Computed values

Calculations on SnMnF6 (space group R-3) (T/K = 300) with r2SCAN+U yield a median mean free path of heat carriers of 11 nm, a median velocity of the phonons responsible for heat conduction of 2.5 km/s and a median heat-carrier lifetime of 4.6 ps.
With hybrid DFT (HSE06), we obtain for PdAg2TlF8 (space group Cmmm) a calculated smallest direct band-gap energy Eg,dir of 1.66 eV.
Calculations on SbSe (space group Pbcm) with r2SCAN+rVV10 yield an energy relative to competing phases of 25 meV per atom.
Calculations on CoRb3H6 (space group Fm-3m) (under biaxial strain of +2.4% in the (111) plane) with DFT (PBEsol) yield a calculated band gap of 1.83 eV.
Calculations on La2PtO4 (space group Cmce) with r2SCAN + spin-orbit coupling (remark: The undoped crystal's own electrons and holes change the coefficient by 10 μV/K or more up to 10¹⁸ per cm³ at 600 K and up to 10²⁰ at 900 K, and the second set's often at heavier doping and lower temperature too. Those values, of which some even have their sign reversed, hang on the gap, and on giving electrons and holes the same relaxation time. r2SCAN usually makes a gap too narrow. HSE06 gives these bands a gap of 1.76 eV) yield a thermopower of the undoped material at 600 K assuming DOS-proportional scattering of -555 μV K⁻¹ and a thermopower of the undoped material at 900 K assuming DOS-proportional scattering of -410 μV K⁻¹.
With r2SCAN+U, we obtain for Mo2O5 (space group P-1) a G of 30 GPa and an elastic modulus (E) of 73 GPa.
Calculations on Cu2NiO4 (space group C2/c) (at 600 K) with r2SCAN+U yield a 50% thermal conductivity accumulation frequency of 72 cm^-1 and a 90% thermal conductivity accumulation frequency of 228 cm^-1.
With SCAN+rVV10, we obtain for Al3Cu2Rh (space group Cmmm) a N(E) within ~0.2 eV of EF of 0.212 states/eV per atom.
With DFT (r2SCAN), we obtain for hcp Pb an unscreened intraband plasma energy of 8.85 eV, a smallest eigenvalue of the unscreened plasma frequency tensor of 8.66 eV, a lowest plasmon energy of 12.80 eV, a quasi-static Q_LSPR (−ε1/ε2) at 633 nm of 0.50, a solar absorptance αs (opaque) of 21 % and a VLT (10 nm film) of 13 %. Experimentally, Pb (Fm-3m) has a plasma energy of 7.36 eV (from a Drude fit to permittivity).
With r2SCAN+U shifted to the HSE06 gap, we obtain for UCs3Cl7 (space group Cm) a long-wavelength index of refraction of 1.62, a high-frequency dielectric constant of 2.64, an index of refraction at 589 nm of 1.65, a birefringence in the long-wavelength limit of 0.015, an optical anisotropy Δn (589 nm) of 0.020 and a V-number of 35.
Calculations on Zn3Mg7Cs10As10 (space group C222) with DFT (r2SCAN) yield a total magnetic moment per atom of 0.00 μ_B/atom.
Calculations on SnLiRbAs2 (space group C2/m) with r2SCAN+rVV10 yield an energy separation ΔE to the next valence band of 0.31 eV.